First-principles data

trigonal AlGaNSb (space group P3m1) / SevenNet-l3i5 (machine-learned potential) (remark: without LO-TO splitting) / top zone-centre optical mode: 612 cm⁻¹
monoclinic Mn<sub>4</sub>CoO<sub>8</sub> (space group C2/m) / r2SCAN+U (remark: without LO-TO splitting) / top zone-centre optical mode: 617 cm⁻¹
tetragonal PdCaF<sub>4</sub> (space group I4/mcm) / r2SCAN+rVV10 (remark: without LO-TO splitting) / top zone-centre optical mode: 526 cm⁻¹
cubic Hf3N4 (space group I-43d), -1.5% uniaxial strain along [110] / DFT-PBEsol (remark: without LO-TO splitting) / top zone-centre optical mode: 684 cm⁻¹
orthorhombic PbSi<sub>3</sub>CGe<sub>3</sub> (space group Amm2) / hybrid DFT (HSE06) (remark: without LO-TO splitting) / top zone-centre optical mode: 639 cm⁻¹
Heusler GaMnCo<sub>2</sub>, (111) biaxial strain, ε = -1% / DFT (r2SCAN) (remark: without LO-TO splitting) / top zone-centre optical mode: 289 cm⁻¹ [lab value: GaMnCo2 (Fm-3m): highest zone-centre phonon = 260 cm⁻¹ (film, room-temperature infrared reflectance and transmittance)]
Rh10SnPb (space group C2/m), +1% uniaxial strain along [100] / DFT-PBEsol (remark: without LO-TO splitting) / top zone-centre optical mode: 230 cm⁻¹
tetragonal Ni<sub>4</sub>Ti (space group I4/m) / DFT-PBEsol (remark: without LO-TO splitting) / top zone-centre optical mode: 261 cm⁻¹
CuAu (space group Pmma) / PET-OMAD-S (machine-learned potential) (remark: without LO-TO splitting) / top zone-centre optical mode: 194 cm⁻¹
orthorhombic InCuSSe (space group I2<sub>1</sub>2<sub>1</sub>2<sub>1</sub>), uniaxial strain ∥ [001]: -1.5% / DFT (r2SCAN) (remark: without LO-TO splitting) / top zone-centre optical mode: 300 cm⁻¹
orthorhombic ZnAg<sub>2</sub>SiS<sub>2</sub>Te<sub>2</sub> (space group Fmm2) / DFT-PBEsol (remark: without LO-TO splitting) / top zone-centre optical mode: 419 cm⁻¹
orthorhombic ZrSi<sub>2</sub>C<sub>3</sub> (space group Imm2), at the lattice parameters of TiSi<sub>2</sub>C<sub>3</sub> / DFT (r2SCAN) (remark: without LO-TO splitting) / top zone-centre optical mode: 879 cm⁻¹
orthorhombic gold(II) fluoride (space group Cmce), uniaxial strain ∥ [001]: +1% / rVV10 (remark: without LO-TO splitting) / top zone-centre optical mode: 453 cm⁻¹
orthorhombic CaSr<sub>2</sub>S<sub>3</sub> (space group Immm) / r2SCAN+rVV10 (remark: without LO-TO splitting) / top zone-centre optical mode: 244 cm⁻¹
tetragonal Hf<sub>2</sub>Mn<sub>2</sub>CSi<sub>2</sub> (space group I4/mmm) / PET-OMat-S (machine-learned potential) (remark: without LO-TO splitting) / top zone-centre optical mode: 657 cm⁻¹
orthorhombic NbW<sub>3</sub>C<sub>4</sub> (space group Cmm2) / PET-MAD-S 1.6 (machine-learned potential) (remark: without LO-TO splitting) / top zone-centre optical mode: 630 cm⁻¹